DFT results

We ran HSE06+D3 on BaOHI [P63mc, No. 186] and found that its calculated band gap is 5.10 eV.

When a (0001) slab of In3Mg4 [P63/m, No. 176] (13.2 Å thin film) is calculated with DFT-PBEsol, the calculated band gap is 0.00 eV.

In experiments on PbLi2GeS4 (I-42m), the band gap is 2.41 eV. When PbLi2GeS4 [I-42m, No. 121] is calculated with rVV10, the calculated band gap is 2.08 eV.

When La2SbN [P4/nmm] is calculated with DFT-r2SCAN, the calculated band gap is 0.00 eV.

When NpPbF6 [Fm-3m, No. 225] is calculated with DFT-HSE06, the calculated band gap is 4.25 eV.

When Sn2Fe2Sr2N [C2/m, No. 12] is calculated with DFT-r2SCAN, the calculated band gap is 0.00 eV.

We ran DD-RSH-CAM on ScRbO2 [P63/mmc, No. 194] (at 3 gigapascals) and found that its calculated band gap is 6.72 eV.

We ran MS-B86bl on Sn3HfO8 [P422, No. 89] and found that its calculated band gap is 1.69 eV.

When Al2MgO4 [R-3m, No. 166] is calculated with DD-r²SCANH, the calculated band gap is 6.21 eV.

We ran r²SCAN+rVV10 on CoGeMo2Se6 [Pm, No. 6] and found that its calculated band gap is 0.00 eV.

We ran r²SCAN-L on Ga5In2P6Sb [R3m, No. 160] (under biaxial strain of +2.25% in the (0001) plane) (remark: doubtful: the gap is so narrow that the bands may be crossed or inverted) and found that its calculated band gap is 0.08 eV.

When AlLaTe2 [Pm, No. 6] (uniaxial strain ∥ [001]: -3.6%) is calculated with GW (G₀W₀@r²SCAN), the calculated band gap is 0.71 eV.